r2SCAN predicts that Ti6PdAs2 (P-62m) has a distance to the convex hull of 60 meV atom⁻¹, an atomisation energy per atom of 4.93 eV atom⁻¹, an electronic density of states at the Fermi level N(E_F) of 0.81 per eV per atom, an unrenormalised electronic heat capacity coefficient of 17.19 mJ/(mol K²) and a theoretical density of 6.18 g/cc.

r2SCAN predicts that inverse perovskite Sc₃AlC has a distance to the convex hull of 0.0 meV atom⁻¹, an atomisation energy per atom of 5.35 eV atom⁻¹, an electronic density of states at the Fermi level N(E_F) of 0.09 per eV per atom, an unrenormalised electronic heat capacity coefficient of 1.10 mJ/(mol K²) and a theoretical density of 3.16 g/cc.

r2SCAN predicts that BaS (P6₃/mmc, #194) has a lowest zone-center optical phonon frequency (negative if imaginary) of 77.56 cm-1, an average linear CTE at 300 K of 13.68 ppm/°C, a CTE perpendicular to c at 300 K of 13.80 ppm/°C, a linear expansion coefficient α_∥c at 300 K of 13.44 ppm/°C, an overall Grueneisen parameter (T = 300 K) of 1.436 and a heat capacity at constant pressure (300 K) of 48.80 J/(mol K). In experiments on BaS (Fm-3m), the heat capacity is 49.38 J/(mol K) (295 K, low-temperature calorimetry). In experiments on BaS (cubic, Fm-3m), the linear thermal expansion coefficient is 12 10⁻⁶/K (298 to 1273 K).

r2SCAN predicts that Tl2BeF4 (Pnma) has a lattice vibrational entropy at 50 K of 65.1 J/(mol K), a lattice vibrational entropy at 100 K of 126.7 J/(mol K), a lattice vibrational entropy at 200 K of 207.2 J/(mol K), a lattice vibrational entropy at 298 K of 262.5 J/(mol K), a lattice vibrational entropy at 600 K of 371.7 J/(mol K) and a lattice vibrational entropy at 1000 K of 457.8 J/(mol K).